- CsBiWO6 [Pnma]: r2SCAN meta-GGA atomic volume 16 A^3/atom
- Hf6NbZn5 [Immm]: r2SCAN meta-GGA atomic volume 18 A^3/atom
- Ba6P2I3Br [C2/m]: r2SCAN+rVV10 atomic volume 39 A^3/atom
- LaRhAl4Ge2 (lanthanum rhodium aluminum germanide) [P4/mmm]: r2SCAN meta-GGA atomic volume 19 A^3/atom
- Pb-Sn compound PbSn [R-3m], [1-100] axis strained uniaxially by -2%: r2SCAN meta-GGA atomic volume 38 A^3/atom
- Mg-Zr-Pd compound MgZrPd2 [Cmmm], +3% (100) biaxial strain: r2SCAN meta-GGA atomic volume 18 A^3/atom
- Th-Ni compound ThNi3 [P6_3/mmc]: r2SCAN meta-GGA atomic volume 15 A^3/atom
- InDyO3 [Ia-3], random alloy: r2SCAN meta-GGA atomic volume 14 A^3/atom
- Ba2ScO3 [Immm], +1.5% uniaxial strain along [001]: HISS atomic volume 18 A^3/atom
- C10H10O4S2 [P-1], at 4 GPa: SevenNet-l3i5+D3(BJ) (machine-learned potential) atomic volume 8 A^3/atom; vs observed: C10H10O4S2 (P-1) at ambient pressure: volume = 10.29 Å³/atom (296 K, diffraction)
- SrGe2F6 [C2/m]: r2SCAN+rVV10 atomic volume 16 A^3/atom
- thallium gallium ditelluride [C2/c]: HSE06 hybrid DFT atomic volume 36 A^3/atom; vs observed: TlGaTe2 (I4/mcm): volume = 30.48 Å³/atom (diffraction)
- Rb4I3BrF4 [Amm2]: DFT (PBEsol) atomic volume 29 A^3/atom
- ordered Hf2Ge0.5Si0.5 [P4/mcc]: r2SCAN meta-GGA atomic volume 19 A^3/atom
- LaBe2C2 (lanthanum beryllium carbide) [P4/mbm]: r2SCAN meta-GGA atomic volume 13 A^3/atom
- FeSr2GeO6 [Fm-3m]: r2SCAN+U atomic volume 11 A^3/atom
- Hf-Mn compound HfMn [Fd-3m]: r2SCAN meta-GGA atomic volume 18 A^3/atom
- MnNi3S4 (manganese nickel sulfide) [P-43m]: SOGGA atomic volume 16 A^3/atom
- Ca5Mg3 [P4/mmm]: r2SCAN meta-GGA atomic volume 34 A^3/atom
- Ho-Ni-Ga compound Ho6Ni13Ga3 [R-3m]: r2SCAN meta-GGA atomic volume 15 A^3/atom
- Tl2BaSn2Se4 (thallium barium tin selenide) [C2/m]: r2SCAN+rVV10 atomic volume 31 A^3/atom
- CsK2PrSb2O6 [P-3]: r2SCAN+rVV10 atomic volume 21 A^3/atom
- PdTa2Se2S4 [C2/m]: r2SCAN+rVV10 atomic volume 20 A^3/atom
- Pr-Au-Al compound PrAuAl3 [I4mm]: DFT (PBEsol) atomic volume 20 A^3/atom